[r2SCAN+rVV10 shifted to the HSE06 gap] C6H16Br4N2Pb (space group P2_1/c): long-wavelength limit of the optical refractive index n∞ = 1.82, high-frequency dielectric constant ε∞ = 3.30, refractive index at a wavelength of 589 nm = 1.88, double refraction at long wavelengths = 0.045, birefringence Δn at 589 nm = 0.062, Abbe number Vd = 17
[r2SCAN shifted to the HSE06 gap] La3NiGaS7 (space group P6_3): long-wavelength limit of the optical refractive index n∞ = 2.45, high-frequency dielectric constant ε∞ = 6.01, refractive index at a wavelength of 589 nm = 2.58, double refraction at long wavelengths = 0.013, birefringence Δn at 589 nm = 0.036, Abbe number Vd = 14
[r2SCAN+rVV10 shifted to the HSE06 gap] AgCu2ZrCl8 (space group P-1): long-wavelength limit of the optical refractive index n∞ = 2.29, high-frequency dielectric constant ε∞ = 5.25, refractive index at a wavelength of 589 nm = 1.94, double refraction at long wavelengths = 0.404, birefringence Δn at 589 nm = 0.237, photon energy hν at the 1 per micron onset of direct absorption = 1.04 eV
[r2SCAN shifted to the HSE06 gap] Ga3Am(BO3)4 (space group C2): long-wavelength limit of the optical refractive index n∞ = 1.75, high-frequency dielectric constant ε∞ = 3.08, refractive index at a wavelength of 589 nm = 1.77, double refraction at long wavelengths = 0.063, birefringence Δn at 589 nm = 0.066, Abbe number Vd = 64
[r2SCAN+rVV10 shifted to the HSE06 gap] AgSbCl4 (space group C2/c): long-wavelength limit of the optical refractive index n∞ = 2.15, high-frequency dielectric constant ε∞ = 4.60, refractive index at a wavelength of 589 nm = 2.25, double refraction at long wavelengths = 0.279, birefringence Δn at 589 nm = 0.378, Abbe number Vd = 13
[r2SCAN+rVV10 shifted to the HSE06 gap] Er2SiAt2 (space group P-3m1): long-wavelength limit of the optical refractive index n∞ = 3.47, high-frequency dielectric constant ε∞ = 12.1, refractive index at a wavelength of 589 nm = 2.36, double refraction at long wavelengths = 0.849, birefringence Δn at 589 nm = 1.313, photon energy hν at the 1 per micron onset of direct absorption = 0.92 eV
[r2SCAN+rVV10 shifted to the HSE06 gap] BaMg2Bi2 (space group I4/mmm): long-wavelength limit of the optical refractive index n∞ = 3.56, high-frequency dielectric constant ε∞ = 12.6, refractive index at a wavelength of 589 nm = 5.01, double refraction at long wavelengths = 0.442, birefringence Δn at 589 nm = 2.448, photon energy hν at the 1 per micron onset of direct absorption = 1.27 eV
[r2SCAN+rVV10 shifted to the HSE06 gap] BaHgSe2 (space group Pmc2_1): long-wavelength limit of the optical refractive index n∞ = 2.66, high-frequency dielectric constant ε∞ = 7.08, refractive index at a wavelength of 589 nm = 3.00, double refraction at long wavelengths = 0.109, birefringence Δn at 589 nm = 0.500, photon energy hν at the 1 per micron onset of direct absorption = 1.67 eV
[r2SCAN+rVV10 shifted to the HSE06 gap] C18H15BrO3 (space group P2_1): long-wavelength limit of the optical refractive index n∞ = 1.77, high-frequency dielectric constant ε∞ = 3.15, refractive index at a wavelength of 589 nm = 1.83, double refraction at long wavelengths = 0.121, birefringence Δn at 589 nm = 0.137, Abbe number Vd = 19
[r2SCAN+rVV10 shifted to the HSE06 gap] LiPuSnCl6 (space group P-31c): long-wavelength limit of the optical refractive index n∞ = 1.85, high-frequency dielectric constant ε∞ = 3.41, refractive index at a wavelength of 589 nm = 1.88, double refraction at long wavelengths = 0.022, birefringence Δn at 589 nm = 0.022, Abbe number Vd = 31
[r2SCAN+rVV10 shifted to the HSE06 gap] Ca2SbF (space group Cmce): long-wavelength limit of the optical refractive index n∞ = 2.68, high-frequency dielectric constant ε∞ = 7.17, refractive index at a wavelength of 589 nm = 3.20, double refraction at long wavelengths = 0.331, birefringence Δn at 589 nm = 0.649, photon energy hν at the 1 per micron onset of direct absorption = 1.85 eV
[r2SCAN+rVV10 shifted to the HSE06 gap] KCaTbBr6 (space group P-31c): long-wavelength limit of the optical refractive index n∞ = 1.74, high-frequency dielectric constant ε∞ = 3.04, refractive index at a wavelength of 589 nm = 1.78, double refraction at long wavelengths = 0.011, birefringence Δn at 589 nm = 0.012, Abbe number Vd = 32
[r2SCAN+rVV10 shifted to the HSE06 gap] C14H10BrNO2 (space group P-1): long-wavelength limit of the optical refractive index n∞ = 1.83, high-frequency dielectric constant ε∞ = 3.35, refractive index at a wavelength of 589 nm = 1.88, double refraction at long wavelengths = 0.289, birefringence Δn at 589 nm = 0.323, Abbe number Vd = 23
[r2SCAN shifted to the HSE06 gap] monazite terbium(III) phosphate: long-wavelength limit of the optical refractive index n∞ = 1.78, high-frequency dielectric constant ε∞ = 3.16, refractive index at a wavelength of 589 nm = 1.79, double refraction at long wavelengths = 0.048, birefringence Δn at 589 nm = 0.050, Abbe number Vd = 71; vs measured: TbPO4 (I41/amd): refractive index = 1.866 (at 589 nm, along c)
[r2SCAN shifted to the HSE06 gap] BaSc2F8 (space group C2): long-wavelength limit of the optical refractive index n∞ = 1.50, high-frequency dielectric constant ε∞ = 2.25, refractive index at a wavelength of 589 nm = 1.51, double refraction at long wavelengths = 0.021, birefringence Δn at 589 nm = 0.022, Abbe number Vd = 85
[r2SCAN shifted to the HSE06 gap] spinel mercury thiochromite: long-wavelength limit of the optical refractive index n∞ = 2.95, high-frequency dielectric constant ε∞ = 8.68, refractive index at a wavelength of 589 nm = 3.34, photon energy hν at the 1 per micron onset of direct absorption = 1.24 eV, calculated optical absorption onset relative to Eg = 0.23 eV, photon energy hν at the 10 per micron onset of direct absorption = 2.47 eV; vs measured: electronic permittivity = 7.4 (far-infrared spectra)